Calculated properties

According to r²SCAN, SrIrIn4 in Pmma has a mean Bader basin volume (Sr) of 20.2 Å³, a mean Bader basin volume (Ir) of 25.2 Å³ and a mean Bader basin volume (In) of 25.0 Å³.

According to r2SCAN+rVV10, PtFeSb6 in C2/m has a shear modulus of 63.9 GPa, a Young's modulus of 158 GPa, a Poisson ratio of 0.23, a density of 8.36 g/cm³, a hydrostatic bulk modulus of 98.2 GPa and a universal anisotropy index of 0.16.

According to r²SCAN, CuAgOS in P2_1/m has a quadrupole coupling size (S) of 7.09 MHz and a highest NQR line (S) of 3.56 MHz.

At the r²SCAN level, the KRbFrAs(100) surface in F-43m shows a surface energy of 0.18 J/m².

According to HSE06 + SOC, electrons in Ga3AsSe3 in Cm has a Seebeck coefficient at 300 K (doping 1e+18 per cm³) of -244 μV/K, a Seebeck coefficient at 300 K (doping 1e+19 per cm³) of -91 μV/K and a Seebeck coefficient at 300 K (doping 1e+20 per cm³) of -48 μV/K.

At the r2SCAN+U level, CoCu2K3F9 in P4/mmm shows a volume of 13.2 Å³ per atom.

At the HSE06 + SOC level, holes in the valence band of Sr2TeS in R-3m shows a highest power factor over relaxation time (300 K) of 2.9 ×10¹⁰ W/(m K² s), a highest power factor over relaxation time (600 K) of 8.2 ×10¹⁰ W/(m K² s) and a highest power factor over relaxation time (900 K) of 17 ×10¹⁰ W/(m K² s).

At the r2SCAN+rVV10 level, the rock-salt KH (100)/cubic Si (110) interface, lattice match 4 shows a work of separation of 0.643 J/m², a shortest distance across of 1.53 Å and an interface dipole of -1.88 eV.

According to rev-vdW-DF2, molybdic anhydride-II has a theoretical band gap of 1.76 eV. As measured, MoO3 (orthorhombic layered, Pnma) has a band gap of 3.0 eV.

At the r²SCAN level, a-W52Ta26Si15P7 (remark: a learned potential made the glass) shows a harmonic heat capacity (100 K) of 0.104 J/(g K), a harmonic heat capacity (150 K) of 0.129 J/(g K), a harmonic heat capacity (200 K) of 0.142 J/(g K), a harmonic heat capacity (250 K) of 0.150 J/(g K), a harmonic heat capacity (300 K) of 0.155 J/(g K) and a harmonic heat capacity (400 K) of 0.160 J/(g K).

According to r2SCAN+rVV10, AlAuLa2Te5 in Cmc2_1 has a field gradient Vzz (Al) of -0.39 ×10²¹ V/m², a field gradient's asymmetry (Al) of 0.87, a quadrupole coupling size (Al) of 1.40 MHz and a highest NQR line (Al) of 0.377 MHz.

According to r²SCAN, the Sc6Se5S(131) surface in C2/m has an adsorption energy of whole H2 in r2SCAN of -0.16 eV.

According to r2SCAN with HSE06 band edges, Al(Zn) in Sn2ZnO5 in Cmcm (at the chemical potential limit most favorable to the defect) (remark: further charges may be stable) has a formation energy with Fermi level in mid gap of -0.94 eV.

According to GGA-PBEsol, the Al2La3Mg(11-20) surface in P-3m1 (t_film = 8.0 Å) has a theoretical band gap of 0.00 eV.

At the r2SCAN+D3(BJ) level, a sheet of Ni3GaTe2 in P63/mmc (2 layers) shows a cleavage energy of 0.56 J/m².

According to r2SCAN+rVV10, Sc2Ba2Sb2As in I4/mmm has a wavelength (dip in reflectance) of 390 nm and a reflectance (dip in reflectance) of 37 %.

At the r2SCAN+rVV10 level, TlThCl5 in Immm shows a formation energy of -2.08 eV per atom.

At the r²SCAN level, V3AsTe3 in P6_3/m (absolute temperature 300 K) shows a lattice thermal conductivity (a) of 3.2 W/(m K), a lattice thermal conductivity (b) of 3.2 W/(m K) and a lattice thermal conductivity (c) of 5.7 W/(m K).

According to r²SCAN, the 119Sn Mössbauer spectrum of Sr3Pd4Sn7 in C2/m has a mean isomer shift against CaSnO3 or SnO2 of 2.11 mm/s.

According to r²SCAN, Zn2Zr3La2 in R3m (remark: metallic, and in good metals electrons carry most of the heat) has a bulk over shear modulus of 2.00, a longitudinal sound speed of 4.02 km/s, a transverse sound speed of 2.20 km/s, a mean sound speed of 2.45 km/s, a Debye temperature of 250 K and a minimum lattice thermal conductivity of 0.55 W/(m K).

At the r²SCAN level, AlSc3O in Cmmm shows an interband ε2 (3 eV) of 13 and an interband ε2 (5 eV) of 7.2.

At the r²SCAN level, Nb4TaBa3O15 in P4/mbm shows a plasma frequency of 1.98 eV, a rms Fermi velocity of 4.89 ×10⁵ m/s, a resistivity times mean free path of 63.1 ×10⁻¹⁶ Ω m², a lowest plasma frequency of 0.79 eV, a highest plasma frequency of 3.25 eV and a resistivity times mean free path along best axis of 24.6 ×10⁻¹⁶ Ω m².

At the r2SCAN+rVV10 level, NiAs-type nickel monotelluride in P6_3/mmc shows a formation energy of -0.17 eV per atom. Experiment gives it a formation enthalpy of -37.6 kJ/mol, or -0.195 eV/atom (NiAs type, 298 K).

At the GGA-PBEsol level, Ni3CN in Cmcm shows a density of 7.929 g/cm³, a mean distance to the nearest neighbour of 1.970 Å, a lattice constant a of 2.745 Å, a lattice constant b of 9.489 Å, a lattice constant c of 6.501 Å and a mean distance from Ni to its 4 nearest neighbours of 1.991 Å.

At the r²SCAN level, AlY2Si2 in Immm shows a field gradient Vzz (Y) of -1.76 ×10²¹ V/m², a field gradient's asymmetry (Y) of 0.61, a field gradient Vzz (Al) of -1.76 ×10²¹ V/m², a field gradient's asymmetry (Al) of 0.31, a quadrupole coupling size (Al) of 6.25 MHz and a highest NQR line (Al) of 1.84 MHz.

At the GGA-PBEsol level, ZnEuGeS4 in Fddd shows a volume of 21.6 Å³ per atom. Experimentally, it has a volume of 23.04 Å³/atom (296 K, diffraction).

At the r2SCAN+rVV10 level, SnTlNaBr6 in P-31c shows an electron density of states mass of 3.5 m_e, an effective density of conduction states at 300 K of 1.6e+20 per cm³, a distance to the next conduction band of 0.00 eV, a hole mass of 1.2 m_e, a hole density of states mass of 2.3 m_e and an effective density of valence states at 300 K of 9e+19 per cm³.

According to HSE, Nb2CoSe4S2 in C2/m has a theoretical band gap of 0.00 eV.

At the r2SCAN+rVV10 level, CdDyCsSe3 in Cmcm (absolute temperature 300 K) shows a frequency below which heat is carried in 100 nm grains (50%) of 44 cm-1 and a frequency below which heat is carried in 100 nm grains (90%) of 126 cm-1.

According to r²SCAN, Al2PtSrGe in I4mm has a theoretical band gap with spin-orbit coupling of 0.00 eV.

At the r2SCAN+rVV10 level, MnBa3S5 in I4/mcm shows a mean Bader basin volume (Ba) of 26.0 Å³, a mean Bader basin volume (Mn) of 11.0 Å³ and a mean Bader basin volume (S) of 30.3 Å³.

According to r²SCAN, RbZn2BO3Cl2 in R32 has an electron Frohlich coupling of 3.12, an electron polaron binding of 114 meV, an electron polaron mass of 0.96 m_e, a hole Frohlich coupling of 7.81 and a mean longitudinal polar phonon of 35 meV.